Computed values

1. MgNiCu₂ [No. 139]: r2SCAN meta-GGA interband ε2 (0.5 eV) 45, interband ε2 (0.75 eV) 37, interband ε2 (1 eV) 29, interband ε2 (1.25 eV) 21, interband ε2 (1.5 eV) 17, interband ε2 (2 eV) 17
2. Rb₂BeMnS₄ [No. 70]: r2SCAN+rVV10 distance to the next valence band of its spin 0.00 eV
3. Mn₂Fe(CN)₆ (101̄1) surface [No. 162], terminated by half a layer of N over C, half a layer of N and MnC, from the bulk band edges: r2SCAN meta-GGA surface electron affinity 5.22 eV
4. MgPt₄ [No. 87]: r2SCAN meta-GGA computed band gap with spin-orbit coupling 0.00 eV
5. TmAu3 [Pmmn]: r2SCANh energy of formation -0.78 eV per atom
6. CsCdSbS₃ [No. 11]: r2SCAN+rVV10 mean Bader basin volume (Cs) 37.1 Å³, mean Bader basin volume (Cd) 19.4 Å³, mean Bader basin volume (Sb) 22.5 Å³, mean Bader basin volume (S) 31.7 Å³
7. RbInP₂O₇ (110) surface [No. 14], terminated by O over half a layer of Rb₂O₂ and Rb: r2SCAN meta-GGA filled surface states above valence top 0.81 eV, empty surface states below conduction bottom 0.37 eV, tensile surface stress averaged over directions 0.8 N/m
8. stibnite (Sb₂S₃): r2SCAN+rVV10 computed least direct gap 1.60 eV, computed band gap with spin-orbit coupling 1.42 eV [lab value: smallest direct gap 1.72 eV (single crystal, optical absorption), band gap 1.7 eV (0 K)]
9. La2Ir4GePb3 [P-4m2]: BLYP computed band gap 0.00 eV
10. Cs₂Dy₂US₆ [No. 12]: r2SCAN+rVV10 (remark: 4f levels left out) computed band gap 0.96 eV
11. CsZnTiOF5 [Imma]: HSE06 hybrid DFT computed least direct gap 4.93 eV, computed band gap with spin-orbit coupling 4.92 eV
12. LaAg₃Al₂ [No. 65]: r2SCAN meta-GGA volume 20.2 Å³ per atom [lab value: LaAg3Al2 (P6/mmm): volume 20.21 Å³/atom (diffraction)]